Computed values

When AlZnNiZr in F-43m is calculated with r²SCAN, the number of electrons in occupied 4d states per Zr atom is 3.5, the occupied Zr 4d band center relative to the Fermi level is -2.95 eV, the number of electrons in occupied 3d states per Ni atom is 8.9, the occupied Ni 3d band center relative to the Fermi level is -2.31 eV, the number of electrons in occupied 3d states per Zn atom is 9.9 and the occupied Zn 3d band center relative to the Fermi level is -8.28 eV.
When WO3 in Pm-3m ((111) biaxial strain, ε∥ = +3.6%, ε⊥ = 0) is calculated with SevenNet-l3i5 (machine-learned potential), the strain energy is 52.24 meV/atom and the mean in-plane stress (negative in compression) is 15.07 GPa.
We ran r²SCAN on ScAgS2 in P3m1 and found that its m*_DOS (electrons) is 2.7 m_e, its effective density of states in the conduction band at 300 K is 1.1e+20 cm⁻³, its gap to the next-higher conduction band is 1.26 eV, its hole mass is 0.64 m_e, its hole DOS mass mdh is 1.3 m_e and its effective density of states at the valence band edge at 300 K is 3.7e+19 cm⁻³.
When a (10-11)-oriented Bi2SrO6 surface in P-31m (outermost layer O, subsurface O and Bi, from the bulk band edges) is calculated with HSE, the surface electron affinity (EA) is 5.7 eV.
We ran r²SCAN on AlZrAg2 in Fm-3m and found that its nearest-neighbour Ag–Al distance is 2.86 Å and its nearest-neighbour Ag–Zr distance is 2.86 Å.
When Zn6Pd3Ti2Zr in Imm2 is calculated with AM05, the density of electronic states g(E) within roughly 0.4 eV on either side of the Fermi level is 0.475 states/eV per atom.
When L12 Co3Ta is calculated with r²SCAN, the one-dimensional r.m.s. amplitude of vibration of tantalum atoms at 298 K is 0.057 Å and the one-dimensional r.m.s. amplitude of vibration of cobalt atoms at 298 K is 0.061 Å.
When Fe3Sc2Ge in P6_3/mmc is calculated with r²SCAN (remark: metallic, and in good metals electrons carry most of the heat), the B/G ratio is 1.44, the longitudinal wave velocity is 6.17 km/s, the S-wave velocity VS is 3.71 km/s, the mean acoustic wave velocity is 4.10 km/s, the characteristic Debye temperature Θ is 495 K and the amorphous limit of the lattice thermal conductivity is 1.2 W/(m K).
When 1L-SnS/1L-PbFI is calculated with HSE06 with r2SCAN's spin-orbit shift, the theoretical bandgap of the bottom layer is 2.77 eV and the theoretical bandgap of the top layer is 2.13 eV.
When In3LaS6 in P2_1/m is calculated with r2SCAN+rVV10, the bulk modulus B0 is 73 GPa.
We ran HSE06+D3 on ε-InSe (+1.12% shear, axes [1-100] and [0001]) and found that its theoretical energy gap is 1.2 eV. Experiment gives unstrained InSe (P-6m2) a band gap of 1.31 eV (4 K, near-band-edge photoluminescence peak).
When NiV6Si in Pm-3 is calculated with SevenNet-l3i5 (machine-learned potential), the softest optical mode frequency at q = 0 (negative if unstable) is 156.0 cm-1.